Simulation summary

[r²SCAN] Cs3BaMg2F9 [P-3m1]: formation enthalpy = -3.53 eV atom⁻¹
[rev-vdW-DF2] Ag5Al [P-62m] (remark: doubtful: it includes the strain energy of another functional's geometry): formation enthalpy = -0.04 eV atom⁻¹
[r²SCAN] Au12Zn3In [P4/mmm]: formation enthalpy = -0.12 eV atom⁻¹
[r²SCAN] rhombohedral YSc₃Au₄ [R3̄m, no. 166]: formation enthalpy = -0.86 eV atom⁻¹
[r²SCAN] tetragonal CaNiIrP₂ [I4̄m2, no. 119]: formation enthalpy = -0.85 eV atom⁻¹
[r²SCAN] BaScBS4 [P21/m]: formation enthalpy = -1.66 eV atom⁻¹
[r²SCAN] tetragonal TbRhSi₃ [I4mm, no. 107]: formation enthalpy = -0.82 eV atom⁻¹
[r²SCAN] hexagonal CaNi₃PtB [P6/mmm, no. 191]: formation enthalpy = -0.46 eV atom⁻¹
[r²SCAN] Fe4CoB2P [I4/mcm]: formation enthalpy = -0.26 eV atom⁻¹
[r²SCAN] tetragonal CaMnSn [P4/nmm, no. 129]: formation enthalpy = -0.55 eV atom⁻¹
[MACE-MPA-0 (machine-learned potential)] tetragonal YbNi₂Si₂ [I4/mmm, no. 139]: formation enthalpy = -0.72 eV atom⁻¹
[GGA-PBEsol] cubic CeNi [Pm3̄m, no. 221]: formation enthalpy = -0.14 eV atom⁻¹ [experiment: CeNi (Cmcm): formation enthalpy = -60.6 kJ/mol (powder, high-temperature direct synthesis calorimetry)]
[r²SCAN] Mg3Rh2Ag2 [Cmmm]: formation enthalpy = -0.31 eV atom⁻¹
[r²SCAN+rVV10] monoclinic silver(II) nitrate [C2/c, no. 15]: formation enthalpy = -0.25 eV atom⁻¹
[r²SCAN] tetragonal Re₂CoAl₃ [P4/mmm, no. 123]: formation enthalpy = -0.17 eV atom⁻¹
[r²SCAN] Sc3Zr5Ti [P-62m]: formation enthalpy = 0.03 eV atom⁻¹